Calculated properties

- BaIrAgGe (space group P4/nmm): DFT-r2SCAN volume 24.9 Å³ per atom
- Ag4MgCd8In3Se15I (space group Pm): DFT-r2SCAN volume 28.8 Å³ per atom
- LaGeSbO6 (space group P312): DFT-r2SCAN volume 13.3 Å³ per atom
- intermetallic K₂Ga₃ (space group No. 139): DFT-r2SCAN volume 27.3 Å³ per atom
- lanthanum iridium platinum iodide La₄IrPtI₂ (space group No. 10): r²SCAN+rVV10 volume 32.1 Å³ per atom
- Na8I3Br4 (space group C2/m): r²SCAN+rVV10 volume 30.6 Å³ per atom
- zinc indium gallium sulfide Zn₃InGaS₆ (space group No. 160): GAM volume 22.1 Å³ per atom
- AgGe₂SbTe₄ (space group No. 42): r²SCAN+rVV10 volume 27.7 Å³ per atom
- CH2N4 (space group P1): r²SCAN+rVV10 volume 10.0 Å³ per atom
- SrGeF (space group No. 166): DFT-PBEsol volume 20.5 Å³ per atom
- Nb₄GaSiC₂ (space group No. 187): DFT-r2SCAN volume 14.2 Å³ per atom
- Hf2IrSi2 (space group Immm): r²SCAN+rVV10 volume 16.1 Å³ per atom
- TeS2 (space group C2): r²SCAN+D3(BJ)-ATM+SOC volume 27.5 Å³ per atom
- tungsten cobalt silicide WCoSi (space group No. 40): DFT-r2SCAN volume 12.0 Å³ per atom
- LuIr4Au (space group F-43m): r²SCAN+rVV10 volume 16.6 Å³ per atom
- potassium zinc vanadium chloride KZnVCl₆ (space group No. 15): r²SCAN+U+rVV10 volume 25.7 Å³ per atom
- intermetallic RuIn₃ (space group No. 136), +0.5% strain applied along the [100] axis: DFT-r2SCAN volume 22.6 Å³ per atom
- PdCu5Au6 (space group Immm): DFT-r2SCAN volume 14.8 Å³ per atom
- RuW2O6 (space group P42/mnm): DFT-r2SCAN volume 10.9 Å³ per atom
- calcium holmium sulfide CaHo₂S₄ (space group No. 62): DFT-r2SCAN volume 23.4 Å³ per atom
- strontium calcium zinc phosphide SrCaZnP₂ (space group No. 36): DFT-r2SCAN volume 24.5 Å³ per atom
- MAX-phase Mo₂GaC, +1% strain applied along the [11̄00] axis: DFT-HSE06 volume 13.1 Å³ per atom
- PbCuF4 (space group C2/m): SevenNet-l3i5 (machine-learned potential) volume 16.0 Å³ per atom
- Cd₂Be₃STe₄ (space group No. 160): DFT-PBEsol volume 24.8 Å³ per atom
- sodium aluminum selenide NaAlSe₂ (space group No. 140): DFT-r2SCAN volume 23.1 Å³ per atom; vs lab value: NaAlSe2 (C2/c): volume = 24.88 Å³/atom (diffraction)
- SrGaN (space group P4/nmm), -3% uniaxial strain along [100]: DFT-PBEsol volume 17.9 Å³ per atom
- CsNaCaI3Br (space group Pmc21): DFT-r2SCAN volume 40.1 Å³ per atom
- thallium uranium tin sulfide Tl₃U₃SnS₈ (space group No. 166): r²SCAN+rVV10 volume 28.1 Å³ per atom
- RaMg₂(AsO₄)₂ (space group No. 148): DFT-r2SCAN volume 13.5 Å³ per atom
- intermetallic Sc₅Co₄Ir (space group No. 123): DFT-r2SCAN volume 15.7 Å³ per atom
- intermetallic V₂CrMn₃ (space group No. 123): DFT-r2SCAN volume 13.7 Å³ per atom
- intermetallic MgYCu₄ (space group No. 216): DFT (LDA) volume 14.4 Å³ per atom